Computed values

MgBeF₄ in #141 by a hybrid's calculation of manganese's light (HSE06 ΔSCF on r²SCAN+U's structure, scaled to measurement) => Eem(Mn²⁺) 2.44 eV